Ba2FeTaO6 (Fm-3m), at 300 K | r2SCAN+U | median phonon mean free path for heat conduction 16 nm | median heat-carrier speed 2.9 km s⁻¹ | median phonon scattering time for heat-carrying modes 7.1 ps
rhombohedral NaFeO₂ (R3) | DFT-r2SCAN | V/N 15.8 A^3/atom [observed: NaFeO2 (Pna21): volume 13.60 Å³/atom (diffraction)]
orthorhombic SrCaSn (100) (Pnma) | DFT-r2SCAN | E_vac − E_VBM 2.38 eV
rhombohedral ordered CdSe₀.₂Te₀.₈ (R3m), -3% equibiaxial strain in (0001) | DFT-r2SCAN | V/N 32.7 A^3/atom
tetragonal LiCd₂InTe₄ (I-42m) | PET-OMAD-S (machine-learned potential) | formation energy per atom -0.48 eV atom⁻¹
C-type FeP₃O₉ | r2SCAN+U | formation energy per atom -2.30 eV atom⁻¹
monoclinic La₆Sn₂GeTe₃ (C2/m) | r2SCAN+rVV10 | mean Bader charge on lanthanum atoms 1.55 e | mean Bader charge on tin atoms -1.73 e | mean Bader charge on germanium atoms -1.88 e | mean Bader charge on tellurium atoms -1.32 e
trigonal ordered In₀.₃₇₅Ga₀.₁₂₅Al₀.₅N (P3m1), neutral Va_Al (site 2 of 4), vs. pure elements, 48 atoms/cell | PET-OMat-S (machine-learned potential) | ΔEf 8.07 eV
monoclinic BaP₃ (C2/m), +3% equibiaxial strain in (100) | TASK | calculated direct band gap 1.376 eV
cubic Sc₃SnN (Pm-3m) | DFT-r2SCAN | optical absorption per unit volume of a small spherical particle in water between 400 and 700 nm 16 μm²/μm³ | optical absorption per unit volume of a small spherical particle in water between 700 and 1350 nm 6.3 μm²/μm³
tetragonal Gd₂Sc₂Si₂C (I4/mmm) | DFT-r2SCAN | net spin moment 0.00 μ_B/atom
orthorhombic Ag₂ZnSiS₂Te₂ (Fmm2) | N12 | density of states N(E) averaged over approximately EF ± 0.4 eV 0.061 states/eV per atom
Ca3PdGa3Si2 (P-62m) | DFT-r2SCAN | real dielectric function ε1(633 nm) 6.1 | imaginary part of the dielectric function at 633 nm 26
tetragonal Mn₂Co₃IrGa₂ (P-4m2) | DFT-r2SCAN | net spin moment 1.12 μ_B/atom
LaVGe3 (P63/mmc) | DFT-r2SCAN | La-projected mean phonon frequency 109 1/cm | V-projected mean phonon frequency 216 1/cm | Ge-projected mean phonon frequency 166 1/cm
orthorhombic Cs₂AgHgBr₅ (Cmc2₁) | r2SCAN+rVV10 | principal component of the electric field gradient at the silver site 6.71 ×10²¹ V/m² | electric field gradient asymmetry η at the silver nucleus 0.90